amorphous Hf0.57W0.38La0.05O2.355; r²SCAN+rVV10 (remark: a learned potential made the glass); Cahill-Pohl minimum thermal conductivity at 300 K 0.70 W/(m K); Cahill-Pohl minimum thermal conductivity at high temperature 0.75 W/(m K); longitudinal speed of sound 3.81 km/s; transverse speed of sound 2.05 km/s
Ca3InSn2 (P4/mmm); r²SCAN; plasma frequency 5.45 eV; rms Fermi velocity 9.10 ×10⁵ m/s; resistivity times mean free path 15.6 ×10⁻¹⁶ Ω m²; lowest plasma frequency 3.85 eV; highest plasma frequency 6.09 eV; resistivity times mean free path along best axis 12.6 ×10⁻¹⁶ Ω m²
La2TiPd9 (P4/mmm, tetragonal); r²SCAN; nearest neighbours (Pd–Pd) 2.72 Å; nearest neighbours (Ti–Pd) 2.72 Å; nearest neighbours (La–Pd) 2.91 Å
LaAgTiO4 (P4/nmm, tetragonal); r²SCAN + SOC; valence spin splitting 0.00 meV; valence spin splitting coefficient α 0.00 eV Å; conduction spin splitting 0.00 meV; conduction spin splitting coefficient α 0.00 eV Å
zircon-type ScVO4; QSGW with the vertex; band gap by QSGW with the vertex 5.16 eV; least direct gap by QSGW with the vertex 5.16 eV [expt.: optical gap = 3.49 eV (77 K, lowest band of the luminescence excitation spectrum)]
GeSeS (Pmm2), at 600 K; r²SCAN+rVV10; frequency below which heat is carried (50%) 62 cm-1; frequency below which heat is carried (90%) 131 cm-1
Ta4Nb5Pt2 (C2/m, monoclinic); r²SCAN; states at the Fermi level per eV per atom of its element (Ta 5d) 0.65; states at the Fermi level per eV per atom of its element (Nb 4d) 0.63; states at the Fermi level per eV per atom of its element (Pt 5d) 0.29
Te2SO7 (Pmn21, orthorhombic), C dopant on an O site, site 2a: 0 0.36 0.78; r²SCAN+rVV10 with HSE06 band edges (remark: The perfect crystal gains by a distortion that a defect or a carrier set off in another calculation, so it is probably unstable at 0 K, and these numbers are for the undistorted form); zero phonon line (electron capture at charge 0) 2.27 eV; relaxation energy (electron capture at charge 0) 2.03 eV; mean phonon energy (electron capture at charge 0) 60 meV; classical barrier to nonradiative capture (electron capture at charge 0) 0.01 eV
SrTeBr6 (C2/m, monoclinic); r²SCAN+rVV10; electrons per atom (filled shells, Te 5s) 2.0; band centre from the valence band top (filled shells, Te 5s) -10.78 eV; electrons per atom (filled shells, Te 5p) 2.8; electrons per atom (filled shells, Br 4p) 5.5; band centre from the valence band top (filled shells, Br 4p) -1.40 eV
Ba2ScPd3Sb4 (P-4m2, tetragonal); r²SCAN+rVV10; electrons per atom (filled shells, Ba 5p) 6.0; band centre from the Fermi level (filled shells, Ba 5p) -13.55 eV; electrons per atom (filled shells, Sc 3d) 1.8; band centre from the Fermi level (filled shells, Sc 3d) -1.69 eV; electrons per atom (filled shells, Pd 4d) 9.4; band centre from the Fermi level (filled shells, Pd 4d) -3.00 eV
junction between In0.1875Al0.1875Ga0.625As and Cd0.3125Mg0.6875S, (110) orientation, at the in-plane lattice constant of AlAs; HSE06 + SOC; hole barrier from the first layer into the second 2.07 eV; calculated first layer's gap 1.35 eV; calculated second layer's gap 3.50 eV
Ba2ScSbO6 (Fm-3m, cubic), O monovacancy; r²SCAN with HSE06 band edges (remark: further charges may be stable); unpaired electrons (charge +2) 0.00; unpaired electrons (charge +1) 1; unpaired electrons (charge 0) 0.00
La2RhZn3Ga4 (P-4m2, tetragonal); r²SCAN; resistivity times mean free path along worst axis 19.2 ×10⁻¹⁶ Ω m²
Ca4Al6CrO16 (I-4, tetragonal); HSE06; calculated least direct gap 4.26 eV
BaMg3Ag (P63/mmc); r²SCAN; field gradient Vzz (Ba) -1.07 ×10²¹ V/m²; field gradient's asymmetry (Ba) 0.00; quadrupole coupling size (Ba) 6.11 MHz; highest NQR line (Ba) 3.06 MHz; field gradient Vzz (Mg) -1.25 ×10²¹ V/m²; field gradient's asymmetry (Mg) 0.72
C13H12Cl2O5 (P21, monoclinic); r²SCAN+rVV10 shifted to the HSE06 gap; refractive index at 589 nm (along b) 1.62; refractive index at 589 nm (along a) 1.86; refractive index at 589 nm (perpendicular to the ab plane) 2.07